DFT results

r²SCAN gives Ni3Pt [Pmmn, orthorhombic] a convex hull distance ΔE_hull of 39 meV per atom, a cohesive energy per atom of 4.96 eV atom⁻¹, an electronic density of states at the Fermi level N(EF) of 1.18 per eV per atom, an unrenormalized Sommerfeld coefficient γ0 of 11.12 mJ/(mol K²), a crystal density of 12.96 g/cm3 and an E_form (SOC) of -0.048 eV atom⁻¹.
r²SCAN predicts that Cu4AgSb [F-43m, cubic] has a convex hull distance ΔE_hull of 74 meV per atom, a cohesive energy per atom of 3.42 eV atom⁻¹, an electronic density of states at the Fermi level N(EF) of 0.13 per eV per atom, an unrenormalized Sommerfeld coefficient γ0 of 1.86 mJ/(mol K²), a crystal density of 9.32 g/cm3 and an E_form (SOC) of 0.077 eV atom⁻¹.
r²SCAN gives Lu5Ge3 [P63/mcm, hexagonal] a convex hull distance ΔE_hull of 0.0 meV per atom, a cohesive energy per atom of 5.03 eV atom⁻¹, an electronic density of states at the Fermi level N(EF) of 0.43 per eV per atom, an unrenormalized Sommerfeld coefficient γ0 of 8.16 mJ/(mol K²) and a crystal density of 9.97 g/cm3.
r²SCAN+rVV10 predicts that BaLaPtTe3 [Cmcm, orthorhombic] has a convex hull distance ΔE_hull of 121 meV per atom, a cohesive energy per atom of 4.80 eV atom⁻¹, an electronic density of states at the Fermi level N(EF) of 0.50 per eV per atom, an unrenormalized Sommerfeld coefficient γ0 of 7.02 mJ/(mol K²), a crystal density of 7.30 g/cm3 and an E_form (SOC) of -1.435 eV atom⁻¹.
r²SCAN predicts that CmTiO4 [P2/c, monoclinic] has a convex hull distance ΔE_hull of 104 meV per atom, a cohesive energy per atom of 6.42 eV atom⁻¹, an electronic density of states at the Fermi level N(EF) of 0.34 per eV per atom, an unrenormalized Sommerfeld coefficient γ0 of 0.96 ×10⁻⁴ k_B/K per atom, a crystal density of 8.24 g/cm3 and a total magnetization of 6 μB per formula unit.
r²SCAN gives Y3Zn3Ga8 [Immm, orthorhombic] a convex hull distance ΔE_hull of 42 meV per atom, a cohesive energy per atom of 3.31 eV atom⁻¹, an electronic density of states at the Fermi level N(EF) of 0.31 per eV per atom, an unrenormalized Sommerfeld coefficient γ0 of 10.1 mJ/(mol K²) and a crystal density of 6.64 g/cm3.
r²SCAN predicts that SrFe4P12 [Im-3, cubic] has a convex hull distance ΔE_hull of 38 meV per atom, a cohesive energy per atom of 4.06 eV atom⁻¹, an electronic density of states at the Fermi level N(EF) of 0.43 per eV per atom, an unrenormalized Sommerfeld coefficient γ0 of 17.2 mJ/(mol K²) and a crystal density of 4.74 g/cm3.
r²SCAN predicts that Ba4InBi [C2/c, monoclinic] has a convex hull distance ΔE_hull of 58 meV per atom, a cohesive energy per atom of 2.82 eV atom⁻¹, an electronic density of states at the Fermi level N(EF) of 0.39 per eV per atom, an unrenormalized Sommerfeld coefficient γ0 of 5.52 mJ/(mol K²), a crystal density of 4.93 g/cm3 and an E_form (SOC) of -0.674 eV atom⁻¹.
r²SCAN predicts that Pt2InGe [Pbcm, orthorhombic] has a convex hull distance ΔE_hull of 1 meV per atom, a cohesive energy per atom of 4.99 eV atom⁻¹, an electronic density of states at the Fermi level N(EF) of 0.34 per eV per atom, an unrenormalized Sommerfeld coefficient γ0 of 3.20 mJ/(mol K²), a crystal density of 13.01 g/cm3 and an E_form (SOC) of -0.544 eV atom⁻¹.
r²SCAN predicts that monoclinic SrIrO3 has a convex hull distance ΔE_hull of 36 meV per atom, a cohesive energy per atom of 5.30 eV atom⁻¹, an electronic density of states at the Fermi level N(EF) of 0.40 per eV per atom, an unrenormalized Sommerfeld coefficient γ0 of 4.75 mJ/(mol K²), a crystal density of 8.57 g/cm3 and an E_form (SOC) of -1.841 eV atom⁻¹. Measurements on it find a Sommerfeld coefficient of 7 mJ/(mol K²) (roughly, from the heat capacity, on a polycrystal).
r²SCAN gives CaSc4Pt5 [P4/mmm] a convex hull distance ΔE_hull of 1 meV per atom, a cohesive energy per atom of 5.92 eV atom⁻¹, an electronic density of states at the Fermi level N(EF) of 0.48 per eV per atom, an unrenormalized Sommerfeld coefficient γ0 of 11.3 mJ/(mol K²), a crystal density of 10.79 g/cm3 and an E_form (SOC) of -1.223 eV atom⁻¹.
r²SCAN+rVV10 predicts that Na4UZr3Te8 [R-3m, rhombohedral] has a convex hull distance ΔE_hull of 27 meV per atom, a cohesive energy per atom of 4.13 eV atom⁻¹, an electronic density of states at the Fermi level N(EF) of 0.43 per eV per atom, an unrenormalized Sommerfeld coefficient γ0 of 16.2 mJ/(mol K²) and a crystal density of 5.87 g/cm3.
r²SCAN predicts that TaNbRh2 [P4/mmm] has a convex hull distance ΔE_hull of 33 meV per atom, a cohesive energy per atom of 6.79 eV atom⁻¹, an electronic density of states at the Fermi level N(EF) of 0.75 per eV per atom, an unrenormalized Sommerfeld coefficient γ0 of 7.12 mJ/(mol K²), a crystal density of 12.75 g/cm3 and an E_form (SOC) of -0.477 eV atom⁻¹.
r²SCAN predicts that Hf3FeSn [P21/m, monoclinic] has a convex hull distance ΔE_hull of 127 meV per atom, a cohesive energy per atom of 5.59 eV atom⁻¹, an electronic density of states at the Fermi level N(EF) of 0.72 per eV per atom, an unrenormalized Sommerfeld coefficient γ0 of 8.45 mJ/(mol K²), a crystal density of 11.67 g/cm3 and an E_form (SOC) of -0.196 eV atom⁻¹.
r²SCAN predicts that MgNiIn [P21/m, monoclinic] has a convex hull distance ΔE_hull of 71 meV per atom, a cohesive energy per atom of 3.07 eV atom⁻¹, an electronic density of states at the Fermi level N(EF) of 0.41 per eV per atom, an unrenormalized Sommerfeld coefficient γ0 of 2.91 mJ/(mol K²) and a crystal density of 5.78 g/cm3.
r²SCAN gives ScBe5 [P6/mmm, hexagonal] a convex hull distance ΔE_hull of 0.0 meV per atom, a cohesive energy per atom of 4.05 eV atom⁻¹, an electronic density of states at the Fermi level N(EF) of 0.24 per eV per atom, an unrenormalized Sommerfeld coefficient γ0 of 3.36 mJ/(mol K²) and a crystal density of 2.39 g/cm3. Experiment gives ScBe5 (P6/mmm) a density of 2.381 g/cm³ (X-ray density).
r²SCAN+rVV10 gives Ba8As5Se [I-4, tetragonal] a convex hull distance ΔE_hull of 0.0 meV per atom, a cohesive energy per atom of 4.07 eV atom⁻¹, an electronic density of states at the Fermi level N(EF) of 0.81 per eV per atom, an unrenormalized Sommerfeld coefficient γ0 of 26.7 mJ/(mol K²) and a crystal density of 5.30 g/cm3.
r²SCAN gives Zr7Bi4 [C2/m] a convex hull distance ΔE_hull of 9 meV per atom, a cohesive energy per atom of 4.88 eV atom⁻¹, an electronic density of states at the Fermi level N(EF) of 0.56 per eV per atom, an unrenormalized Sommerfeld coefficient γ0 of 14.6 mJ/(mol K²), a crystal density of 9.16 g/cm3 and an E_form (SOC) of -0.394 eV atom⁻¹.
r²SCAN predicts that La2Ag4Zn3Al [P-4m2, tetragonal] has a convex hull distance ΔE_hull of 61 meV per atom, a cohesive energy per atom of 3.01 eV atom⁻¹, an electronic density of states at the Fermi level N(EF) of 0.71 per eV per atom, an unrenormalized Sommerfeld coefficient γ0 of 16.8 mJ/(mol K²) and a crystal density of 7.34 g/cm3.
r²SCAN predicts that Mg4In2Ga5 [P2/m, monoclinic] has a convex hull distance ΔE_hull of 66 meV per atom, a cohesive energy per atom of 2.43 eV atom⁻¹, an electronic density of states at the Fermi level N(EF) of 0.36 per eV per atom, an unrenormalized Sommerfeld coefficient γ0 of 9.5 mJ/(mol K²) and a crystal density of 5.11 g/cm3.
r²SCAN predicts that CaPdAl3 [P21/m, monoclinic] has a convex hull distance ΔE_hull of 71 meV per atom, a cohesive energy per atom of 3.96 eV atom⁻¹, an electronic density of states at the Fermi level N(EF) of 0.43 per eV per atom, an unrenormalized Sommerfeld coefficient γ0 of 5.10 mJ/(mol K²) and a crystal density of 3.91 g/cm3.
r²SCAN predicts that SrCu2Zn9 [I41/amd, tetragonal] has a convex hull distance ΔE_hull of 0.0 meV per atom, a cohesive energy per atom of 2.12 eV atom⁻¹, an electronic density of states at the Fermi level N(EF) of 0.31 per eV per atom, an unrenormalized Sommerfeld coefficient γ0 of 8.8 mJ/(mol K²) and a crystal density of 7.19 g/cm3.
r²SCAN predicts that LiGdAu2 [P63/mmc, hexagonal] has a convex hull distance ΔE_hull of 0.0 meV per atom, a cohesive energy per atom of 3.86 eV atom⁻¹, an electronic density of states at the Fermi level N(EF) of 0.52 per eV per atom, an unrenormalized Sommerfeld coefficient γ0 of 4.88 mJ/(mol K²), a crystal density of 11.35 g/cm3 and an E_form (SOC) of -0.762 eV atom⁻¹.
r²SCAN gives CuAgAu2 [P4/mmm, tetragonal] a convex hull distance ΔE_hull of 0.0 meV per atom, a cohesive energy per atom of 3.47 eV atom⁻¹, an electronic density of states at the Fermi level N(EF) of 0.27 per eV per atom, an unrenormalized Sommerfeld coefficient γ0 of 2.52 mJ/(mol K²), a crystal density of 14.72 g/cm3 and an E_form (SOC) of -0.075 eV atom⁻¹.
r²SCAN+rVV10 predicts that CaEuTe2 [R-3m, rhombohedral] has a convex hull distance ΔE_hull of 7 meV per atom, a cohesive energy per atom of 4.35 eV atom⁻¹, an electronic density of states at the Fermi level N(EF) of 0.11 per eV per atom, an unrenormalized Sommerfeld coefficient γ0 of 1.00 mJ/(mol K²), a crystal density of 5.57 g/cm3 and an E_form (SOC) of -1.933 eV atom⁻¹.
r²SCAN+U gives Bi2FeF11 [Ibam, orthorhombic] a convex hull distance ΔE_hull of 138 meV per atom, an electronic density of states at the Fermi level N(EF) of 0.13 per eV per atom, an unrenormalized Sommerfeld coefficient γ0 of 4.3 mJ/(mol K²), a crystal density of 5.40 g/cm3 and an E_form (SOC) of -2.123 eV atom⁻¹.
r²SCAN gives Ti12ZnIn3 [P4/mmm] a convex hull distance ΔE_hull of 14 meV per atom, a cohesive energy per atom of 4.22 eV atom⁻¹, an electronic density of states at the Fermi level N(EF) of 0.62 per eV per atom, an unrenormalized Sommerfeld coefficient γ0 of 23.4 mJ/(mol K²) and a crystal density of 5.62 g/cm3.
r²SCAN predicts that Y2Ir5InB2 [P4/mbm, tetragonal] has a convex hull distance ΔE_hull of 0.0 meV per atom, a cohesive energy per atom of 6.62 eV atom⁻¹, an electronic density of states at the Fermi level N(EF) of 0.23 per eV per atom, an unrenormalized Sommerfeld coefficient γ0 of 5.4 mJ/(mol K²), a crystal density of 14.11 g/cm3 and an E_form (SOC) of -0.734 eV atom⁻¹.
r²SCAN gives Sr3PdGa2 [Pnma, orthorhombic] a convex hull distance ΔE_hull of 56 meV per atom, a cohesive energy per atom of 3.03 eV atom⁻¹, an electronic density of states at the Fermi level N(EF) of 0.79 per eV per atom, an unrenormalized Sommerfeld coefficient γ0 of 11.10 mJ/(mol K²) and a crystal density of 4.56 g/cm3.
r²SCAN predicts that Gd2Au5Al10Si2 [I4/mmm, tetragonal] has a convex hull distance ΔE_hull of 17 meV per atom, a cohesive energy per atom of 4.28 eV atom⁻¹, an electronic density of states at the Fermi level N(EF) of 0.25 per eV per atom, an unrenormalized Sommerfeld coefficient γ0 of 11.2 mJ/(mol K²), a crystal density of 7.68 g/cm3 and an E_form (SOC) of -0.607 eV atom⁻¹.
r²SCAN predicts that V3Ni2Rh3 [Pmmm] has a convex hull distance ΔE_hull of 49 meV per atom, a cohesive energy per atom of 5.27 eV atom⁻¹, an electronic density of states at the Fermi level N(EF) of 0.75 per eV per atom, an unrenormalized Sommerfeld coefficient γ0 of 14.16 mJ/(mol K²) and a crystal density of 9.55 g/cm3.
r²SCAN gives LaCuAuGa2 [Imm2, orthorhombic] a convex hull distance ΔE_hull of 76 meV per atom, a cohesive energy per atom of 3.96 eV atom⁻¹, an electronic density of states at the Fermi level N(EF) of 0.57 per eV per atom, an unrenormalized Sommerfeld coefficient γ0 of 6.70 mJ/(mol K²), a crystal density of 9.08 g/cm3 and an E_form (SOC) of -0.582 eV atom⁻¹.